Calculations on orthorhombic NiPd5GeSi2 in #38 with SOGGA11 yield a mean atomic volume of 14.6 Å3/atom.

With r²SCAN+rVV10 with HSE06 band edges, we obtain for P63/mmc Hf(10-10) on P-3m1 SrZn2P2(10-11) (remark: this method failed a lab check: a barrier's change between two metals on one substrate) a ΦBn of 0.26 eV and a ΦBp of 1.18 eV.

Calculations on tetragonal La2Zn7Ga in #115 with r²SCAN yield a volume-normalised absorption cross-section of a small spherical particle in water over 400–700 nm of 19 μm²/μm³ and a volume-normalised absorption cross-section of a small spherical particle in water over 700–1350 nm of 5.8 μm²/μm³.

With r²SCAN, we obtain for a neutral manganese monovacancy (V_Mn) in tetragonal MoCr2MnAl2 in #99 (Mn-rich growth conditions) an unrelaxed formation energy E_f of 2.14 eV and a net moment change of -1.6 Bohr magnetons.

With r²SCAN, we obtain for SrAu2O4 in I41/a (at 300 K) a phononic part of the thermal conductivity for heat flow along the crystallographic a axis of 14 W/mK, a κ_lat (b axis) of 14 W/mK and a κph ∥ c of 17 W/mK.

With r²SCAN, we obtain for RbPuS4 in P4/nbm a convex hull distance ΔE_hull of 54 meV/atom, an energy of cohesion of 3.96 eV per atom, a density ρ of 5.03 g/cm3 and a formation energy with SOC of -1.313 eV per atom.

Calculations on cadmium incorporated on the aluminum sublattice (Cd_Al) (site 2 of 4) in trigonal Al2TeSe in #156 (1 out of 16) with rev-vdW-DF2 (remark: doubtful: the moment doesn't fit the electron count, so bands are partly filled on this k-mesh) yield a M_tot per cell of 0.550 Bohr magnetons and a largest local spin magnetic moment μ_spin of 0.025 Bohr magnetons.

With r²SCAN, we obtain for monoclinic Pd3GaSn in #11 a mean atomic volume of 16.3 Å3/atom.

Calculations on rhombohedral GeAs2Te4 in #166 with HISS yield a calculated maximum bandgap in the neighbourhood of the Fermi energy of 0.569 eV and a calculated electronic gap between occupied and empty levels of 0.569 eV.

Calculations on orthorhombic MgCdS2 in #31 with r²SCAN yield an n-type DOS effective mass of 0.24 m₀, an effective density of states in the conduction band at 300 K of 2.9e+18 cm^-3, a spacing of the two lowest CBs of 1.49 eV, a hole effective mass mh* of 0.95 m₀, a density-of-states mass md* for holes of 2.6 m₀ and an effective density of states at the valence band edge at 300 K of 1.1e+20 cm^-3.

Measurements on LiNiO2 (R-3m) find a density of 4.78 g/cm³. With r²SCAN+U, we obtain for monoclinic lithium nickelate (LiNiO2) in #12 a density ρ of 4.85 g/cm3 and an energy relative to competing phases of 7 meV/atom.

With r²SCAN, we obtain for tetragonal Bi2CmO4I in #123 a ΔE to next VB (same spin) of 0.63 eV.

With r²SCAN+U, we obtain for Pb3Mn5V2O16 in P-3m1 (remark: has imaginary modes) a min. phonon freq. (imag. as negative) of -53 cm^-1, a max. phonon frequency of 943 cm^-1 and a highest LO phonon frequency at Γ of 938 cm^-1.

With TASK, we obtain for La2S2HF in P-6m2 (on the lattice of La2Se2HF) an electron band mass of 0.70 m₀.

As measured, Pt3Pb (Pm-3m) has a volume of 16.71 Å³/atom (diffraction). Calculations on L12 Pt3Pb in #221 with r²SCAN yield a mean atomic volume of 17.1 Å3/atom.

With rVV10, we obtain for trigonal Sn3S2Se4 in #164 (+3% isotropic strain within the (0001) plane) (remark: doubtful: it relaxed to a cell whose proportions differ from the given one's by over 8%) a strain energy per atom of 13.40 meV/atom and a direction-averaged in-plane stress σip (positive for tension) of 2.569 GPa.

With r²SCAN, we obtain for AgAuInAlS2Se2 in C2 a direction-averaged hole mass mh (harmonic mean) of 1.068 m₀ and a highest Γ-point phonon frequency of the simulation cell of 401.0 cm^-1.

Calculations on rhombohedral Cu2SnBr6 in #148 with r²SCAN+D3(BJ)-ATM yield an electron band mass of 0.23 m₀.

Calculations on MgMnSi in P4/nmm (-1.2% uniaxial strain along [001]) with PBEsol+DMFT yield a maximum long-time d-shell magnetic moment in the paramagnetic phase of 1.719 Bohr magnetons and a largest instantaneous d-electron local moment of 2.465 Bohr magnetons.

With r²SCAN with HSE06 band edges, we obtain for crystalline Ru3Al on amorphous Al2O3 with 7 O/nm² between them (remark: a learned potential made the glass; doubtful) a ΦBp of 3.341 eV.

With r²SCAN + spin-orbit coupling, we obtain for holes in CaPtF6 in R-3 (remark: The holes are so heavy that they may hop rather than move in bands, which the calculation assumes) a thermopower at 600 K for a doping level of 1e+18 cm⁻³ of 849 μV/K, a thermopower at 600 K for a doping level of 1e+19 cm⁻³ of 650 μV/K, a thermopower at 600 K for a doping level of 1e+20 cm⁻³ of 452 μV/K and a thermopower at 600 K for a doping level of 1e+21 cm⁻³ of 250 μV/K.

With r²SCAN+rVV10, we obtain for AlP(100) covered by LiF(100) a separation work of 0.649 J/m^2, a minimum interfacial distance of 1.86 angstrom and an interfacial dipole energy of -2.37 eV.

With r²SCAN, we obtain for tetragonal SrRhPdSn2 in #129 a worst-axis ρ0λ of 35.5 ×10⁻¹⁶ Ω m².

With HSE06 + spin-orbit coupling, we obtain for an Al0.625Ga0.375As0.875Sb0.125/AlGaAs (Al content 18.75%) heterostructure, (001) orientation, at the in-plane lattice constant of GaAs a CBO (Al0.1875Ga0.8125As relative to Al0.625Ga0.375As0.875Sb0.125) of -0.135 eV, a VBO (Al0.625Ga0.375As0.875Sb0.125 relative to Al0.1875Ga0.8125As) of 0.056 eV, a calculated band gap of Al0.625Ga0.375As0.875Sb0.125 of 1.613 eV and a calculated band gap of Al0.1875Ga0.8125As of 1.534 eV.